Calculated properties

According to r2SCAN meta-GGA, V6Cr3Mn (space group P2_1/m) has a compression modulus of 133 GPa.
According to r2SCAN meta-GGA, zinc orthosilicate-III (space group Pnma) has a compression modulus of 87 GPa.
According to r2SCAN meta-GGA, vanadium hemicarbide (space group P-3m1) has a compression modulus of 237 GPa.
At the vdW-DF-cx, under hydrostatic pressure level, geikielite (magnesium titanium trioxide) shows a compression modulus of 167 GPa. Measurements on it find a bulk modulus of 161 GPa (single crystal, high-pressure single-crystal X-ray diffraction).
At the r2SCAN+U level, Ni2O(BO3) (space group Pnma) shows a compression modulus of 171 GPa.
At the DFT-LDA level, MgHfIrIn (space group F-43m) shows a compression modulus of 159 GPa.
At the r2SCAN meta-GGA level, Be2TeS (space group I-42d) shows a compression modulus of 75 GPa.
At the DFT (PBEsol) level, Nb6ZnBi2 (space group P-62m) shows a compression modulus of 143 GPa.
At the r2SCAN meta-GGA level, Y3SbO7 (space group Cmcm) shows a compression modulus of 170 GPa.
According to r2SCAN meta-GGA, Ti8Ni3Pd (space group P4/mmm) has a compression modulus of 152 GPa.
According to r2SCAN meta-GGA, Hf3Si (space group Pm-3n) has a compression modulus of 123 GPa.
According to r2SCAN meta-GGA, CaGaGe (space group P63/mmc) has a compression modulus of 55 GPa.
At the r2SCAN meta-GGA level, BiSc3Te2 (space group P6_3/mmc) shows a compression modulus of 65 GPa.
According to r2SCAN meta-GGA, Cu3Ti2Nb2O12 (space group C2/m) has a compression modulus of 229 GPa.
At the r2SCANh, Reuss's bound, as under hydrostatic pressure level, body-centered orthorhombic beryllium dihydride shows a compression modulus of 26 GPa.
According to MACE-MPA-0 (machine-learned potential), InAsP2Se6 (space group P2_1) (remark: doubtful: it relaxed to a cell whose proportions differ from the given one's by over 8%) has a compression modulus of 7 GPa.
At the r2SCAN meta-GGA level, VMo2B4 (space group Immm) shows a compression modulus of 308 GPa.
At the r2SCAN+rVV10 level, MnGeSe4 (space group C2/m) (fixed MnGeS4 cell) shows a compression modulus of 80 GPa.
According to r2SCAN+rVV10, Ta9IrSb2 (space group P-4m2) has a compression modulus of 219 GPa.
According to r2SCAN meta-GGA, ReRuIr2 (space group P-6m2) has a compression modulus of 375 GPa.
According to r2SCAN meta-GGA, CrFeGe2 (space group P2_1) has a compression modulus of 148 GPa.
At the r2SCAN meta-GGA level, LaFeNi3Cu (space group P-6m2) shows a compression modulus of 130 GPa.
At the r2SCAN+rVV10 level, ordered VSe0.5S1.5 (space group Pm) shows a compression modulus of 42 GPa.
According to PET-MAD-S 1.6 (machine-learned potential), VTaRh6 (space group P4/mmm) has a compression modulus of 236 GPa.
According to PET-MAD-S 1.6 (machine-learned potential), SrAgPb (space group P-62m) (remark: doubtful: it relaxed to a cell whose proportions differ from the given one's by over 8%) has a compression modulus of 36 GPa.
According to MACE-MPA-0 (machine-learned potential), Li2MgCdSb2 (space group P-4m2) has a compression modulus of 38 GPa.
According to HSE06 hybrid DFT, HfMoSi2C4 (space group P3m1) has a compression modulus of 201 GPa.
At the r2SCAN+rVV10 level, RbAuI3 (space group C2/m) shows a compression modulus of 15 GPa.
At the r2SCAN meta-GGA level, Cu8Al4CrGeO14 (space group Cm) shows a compression modulus of 174 GPa.
At the r2SCAN meta-GGA level, η-Ti3Cu3O shows a compression modulus of 168 GPa.
At the DFT (PBEsol) level, NiGa5 (space group I4/mcm) shows a compression modulus of 91 GPa.
According to r2SCAN+rVV10, Mg2InBi (space group P2_1/m) has a compression modulus of 42 GPa.